Simulation summary

TiMoGe (R3m, No. 160) by PBEsol -> density of electronic states g(E) within roughly 0.2 eV on either side of the Fermi level 0.888 states/eV per atom, average Fermi velocity 1.841 10⁵ m/s, direction-averaged ω$_p$ 2.219 eV, ħω_p,ab 2.370 eV, ω$_p$ ∥ c 1.882 eV, ρ × λ (directional average) 21.77 10⁻¹⁶ Ω m²
CoNiGe$_2$ (P4/mmm, No. 123) by PBEsol -> density of electronic states g(E) within roughly 0.2 eV on either side of the Fermi level 0.708 states/eV per atom, average Fermi velocity 3.768 10⁵ m/s, spin polarisation of the electronic states near the Fermi level -34.82 %, highest spin moment of any atom 0.453 Bohr magnetons, direction-averaged ω$_p$ 5.701 eV, ħω_p,ab 5.686 eV
InGa$_4$P$_2$Sb$_3$ (R3m, No. 160) by PBE+D3(BJ) -> density of electronic states g(E) within roughly 0.2 eV on either side of the Fermi level 0.030 states/eV per atom
SbB$_3$N$_4$ (P-43m, No. 215) by r2SCAN -> density of electronic states g(E) within roughly 0.2 eV on either side of the Fermi level 0.357 states/eV per atom
rock-salt zirconium nitride, biaxial ε$_∥$ = -2%, (001) plane by PBEsol -> density of electronic states g(E) within roughly 0.2 eV on either side of the Fermi level 0.315 states/eV per atom, average Fermi velocity 10.47 10⁵ m/s, direction-averaged ω$_p$ 9.164 eV, ħω_p,ab 9.262 eV, ω$_p$ ∥ c 8.963 eV, ρ × λ (directional average) 6.417 10⁻¹⁶ Ω m²; vs experiment: ZrN (Fm-3m): plasma energy 7.35 eV (film, 295 K, Drude-Lorentz fit to published optical spectra)
NbCu (P63/mmc) by r2SCAN+SOC (remark: doubtful) -> density of electronic states g(E) within roughly 0.2 eV on either side of the Fermi level 0.521 states/eV per atom, average Fermi velocity 2.962 10⁵ m/s
Ni$_3$O$_2$ (R-3m, No. 166) by PBE -> density of electronic states g(E) within roughly 0.2 eV on either side of the Fermi level 0.962 states/eV per atom
Ti$_2$Te$_2$P, 2D slab, bilayer, 180° twist, Te on top of P by rev-vdW-DF2 -> density of electronic states g(E) within roughly 0.2 eV on either side of the Fermi level 0.479 states/eV per atom